Calculated properties

## ScPO3 in R3m, rhombohedral
HSE06+BSE results
lowest direct exciton binding energy: 1.052 eV
energy of the lowest optically active exciton: 4.048 eV
n at 589 nm including e–h interaction: 2.026

## In6TeO12 in R-3, rhombohedral, at 600 K
DFT (r2SCAN) results
frequency at which the normalised accumulated lattice thermal conductivity reaches 50%: 51 cm^-1
frequency at which the normalised accumulated lattice thermal conductivity reaches 90%: 186 cm^-1

## BiRuSe in P21/c, Br on Se's site, in the growth that favours it most
r2SCAN with HSE06 band edges results
remark: further charges may be stable
defect formation energy ΔH_D,q (q = +1, E_F = E_V): 0.87 eV
defect formation energy ΔH_D,q (q = 0, E_F = E_V): 1.81 eV

## V9S8 (vanadium sulfide) in P1, triclinic
DFT (r2SCAN) results
net spin moment: 0.00 μB per atom

## Ta-Ti-W-Mo compound TaTiWMo in P4mm, tetragonal
PET-OMat-S (machine-learned potential) results
Hill shear modulus: 28.80 GPa
Hill-averaged Young's modulus: 82.35 GPa
elastic constant C11: 266.4 GPa
elastic constant C12: 159.6 GPa
elastic constant C13: 160.3 GPa
elastic constant C33: 264.2 GPa

## Eu-Pt compound EuPt2 in Fd-3m, cubic
DFT (r2SCAN) results
net spin moment: 2.34 μB per atom
experiment: net moment = 2.33 μB/atom (by magnetisation measurements, on a single crystal)

## KNdO2 (potassium neodymium oxide) in R-3m, rhombohedral, +1.5% biaxial strain in the (10-10) plane
DFT-PBEsol results
a: 3.550 Å
unit-cell parameter c: 18.77 Å
calculated density: 5.177 g/cm³
average nearest-neighbor distance ⟨d_NN⟩: 2.473 Å
minimum first-shell distance around Nd: 2.358 Å
first-shell Nd bond distance (max.): 2.380 Å
experiment: unstrained KNdO2 (α-NaFeO2 type, R-3m): a = 3.59, c = 18.65 Å (X-ray powder diffraction), density = 5.16 g/cm³ (X-ray density)

## CsNaPtBr6 (cesium sodium platinum bromide) in P312, trigonal
r2SCAN+rVV10 results
in-plane (ab) electron effective mass: 6.0 m_e
effective mass of electrons along the crystallographic c axis: 4.9 m_e

## Ti-Nb-Mo compound Ti2Nb3Mo4 in P-3m1, trigonal
vdW-DF-cx results
calculated band gap E_g: 0.00 eV

## In2Ga3P4As in Cm, +2% uniaxial strain along [100]
DFT (r2SCAN) results
V/N: 23.1 A^3/atom

## KZnGa3P4 (potassium zinc gallium phosphide) in P3m1, trigonal
DFT (r2SCAN) results
bulk modulus K: 62 GPa

## SrCa3Ni in Pm-3m
DFT (r2SCAN) results
ε_2 at 0.5 eV excluding the intraband (Drude) term: 36
ε_2 at 0.75 eV excluding the intraband (Drude) term: 25
ε_2 at 1 eV excluding the intraband (Drude) term: 24
ε_2 at 1.25 eV excluding the intraband (Drude) term: 23
ε_2 at 1.5 eV excluding the intraband (Drude) term: 17
ε_2 at 2 eV excluding the intraband (Drude) term: 8.5

## Be2Si2P3Bi in C2
hybrid DFT (HSE06) results
calculated band gap E_g: 0.99 eV

## IrRh6Zn in P4/mmm
OFR2 results
density of states within about 0.4 eV of the Fermi energy: 1.065 states/eV per atom

## Tl3PmSe3 (thallium promethium selenide) in P21/m, monoclinic
r2SCAN+rVV10 results
remark: 4f levels left out
energy above the ground-state hull: 12 meV atom⁻¹
calculated density: 7.26 g/cm³
DFT+SOC formation energy: -1.037 eV per atom

## Mg2Ni3O8 (magnesium nickel oxide) in C2/m, monoclinic
hybrid DFT (HSE06) results
calculated band gap E_g: 2.60 eV

## Ba2SnSbAs in P21/m, monoclinic
r2SCAN+SOC results
remark: The undoped crystal's own electrons and holes change the coefficient by 10 μV/K or more up to 10¹⁹ per cm³ at 300 K, up to 10²⁰ at 600 K and up to 10²⁰ at 900 K, and the second set's often at heavier doping and lower temperature too. Those values, of which some even have their sign reversed, hang on the gap, and on giving electrons and holes the same relaxation time. r2SCAN usually makes a gap too narrow. HSE06 gives these bands a gap of 0.28 eV
intrinsic thermopower along the most conductive direction at 300 K: -181 uV/K
intrinsic thermopower along the most conductive direction at 600 K: -140 uV/K
intrinsic thermopower along the most conductive direction at 900 K: -135 uV/K
undoped Seebeck coefficient along the second-best conducting direction at 300 K: -82 uV/K
undoped Seebeck coefficient along the second-best conducting direction at 600 K: -58 uV/K
undoped Seebeck coefficient along the second-best conducting direction at 900 K: -39 uV/K

## Sn2TaSe6 (tin tantalum selenide) in C2/m, monoclinic
r2SCAN+rVV10 results
modulus of elasticity in shear: 18.4 GPa
elastic modulus (E): 46.4 GPa
negative ratio of transverse to axial strain: 0.26
calculated density: 6.35 g/cm³
bulk modulus B: 25.6 GPa
universal elastic anisotropy index: 5.2

## ZrZnSi (zirconium zinc silicide) in Pnma, orthorhombic
DFT (r2SCAN) results
stiffness coefficient c44: 82.1 GPa
stiffness coefficient c55: 95.6 GPa
stiffness coefficient c66: 106 GPa

## Y2Ni2GeSi in P-6m2, hexagonal
DFT (r2SCAN) results
formation energy from the elements: -0.80 eV per atom

## AgAuS4 in P2/c
DFT (r2SCAN) results
average self-force constant of Ag: 41 N/m
average self-force constant of Au: 212 N/m
average self-force constant of S: 154 N/m

## Ta3S5 (tantalum sulfide) in P1, triclinic, electrons as charge carriers
r2SCAN+SOC results
remark: The undoped crystal's own electrons and holes change the coefficient by 10 μV/K or more up to 10²⁰ per cm³ at 300 K, up to 10²¹ at 600 K and up to 10²¹ at 900 K, and the second set's often at heavier doping and lower temperature too. Those values, of which some even have their sign reversed, hang on the overlap, and on giving electrons and holes the same relaxation time. r2SCAN can close a real gap. HSE06 gives these bands no gap
peak thermoelectric power factor per relaxation time at 300 K: 5.1 ×10¹⁰ W/(m K² s)
peak thermoelectric power factor per relaxation time at 600 K: 6.8 ×10¹⁰ W/(m K² s)
peak thermoelectric power factor per relaxation time at 900 K: 3.6 ×10¹⁰ W/(m K² s)

## SrLaFeMoO6 in P21/m, monoclinic, couplings: orders-hse06, transition: Néel, kelvin: 300
HSE06 fit to orders, Monte Carlo results
remark: classical, and 637 K with the quantum factor
Néel temperature from HSE06 energy mapping: 370 K

## RaZn2O3 (radium zinc oxide) in I4/mmm, tetragonal
hybrid DFT (HSE06) results
calculated smallest direct band-gap energy E_g,dir: 3.35 eV
bandgap calculated with spin–orbit coupling (SOC): 2.63 eV
calculated smallest direct gap including spin–orbit coupling (SOC): 3.35 eV

## TiNb2O7 (titanium niobium oxide) in P1, triclinic
DFT (r2SCAN) results
stiffness coefficient c44: 52.2 GPa
stiffness coefficient c55: 51.6 GPa
stiffness coefficient c66: 47.9 GPa
stiffness coefficient c14: 1.1 GPa
stiffness coefficient c15: 0.1 GPa
stiffness coefficient c16: 0.5 GPa

## Cu-In-Sn compound Cu4In3Sn3 in P3m1, trigonal
DFT (r2SCAN) results
remark: doubtful
density of states within about 0.2 eV of the Fermi energy: 0.293 states/eV per atom

## SnTa4O11 (tin tantalum oxide) in P6322, hexagonal
DFT (r2SCAN) results
net spin moment: 0.00 μB per atom

## CaBiMn2O6 (calcium bismuth manganese oxide) in Pmn21, orthorhombic
r2SCAN+U results
stiffness coefficient c11: 240 GPa
stiffness coefficient c12: 135 GPa
stiffness coefficient c13: 171 GPa
stiffness coefficient c22: 249 GPa
stiffness coefficient c23: 114 GPa
stiffness coefficient c33: 248 GPa

## InGeWO6 in P42nm, tetragonal, at 600 K
r2SCAN+U results
Λ_median of heat-carrying phonons: 26 nm
median speed of heat-carrying phonons: 3.4 km/s
median lifetime of heat-carrying phonons: 5.9 ps

## Zn3MnS4 (zinc manganese sulfide) in P3m1, trigonal, at 300 K
DFT (r2SCAN) results
lattice thermal conductivity along the a axis within a single 100 nm grain: 8.6 W m⁻¹ K⁻¹
b-axis κ_ph within one 100 nm crystallite: 8.6 W m⁻¹ K⁻¹
phonon thermal conductivity in the c direction inside one 100 nm grain: 6.2 W m⁻¹ K⁻¹

## Ca-La-Sn compound Ca3LaSn2 in Pmc21, orthorhombic
DFT (r2SCAN) results
remark: metallic, and in good metals electrons carry most of the heat
bulk modulus divided by modulus of rigidity: 1.86
longitudinal sound velocity v_L: 3.96 km/s
shear sound velocity: 2.22 km/s
v_m: 2.47 km/s
Debye temperature T_D: 230 K
minimum lattice contribution to the thermal conductivity: 0.46 W m⁻¹ K⁻¹

## C17H12F3NO2 in P-1, triclinic
r2SCAN+rVV10 shifted to the HSE06 gap results
static refractive index n(0): 1.77
high-frequency dielectric constant: 3.14
refractive index at a wavelength of 589 nm: 1.83
Δn(λ → ∞): 0.382
birefringence (λ = 589 nm): 0.451
ν_d: 17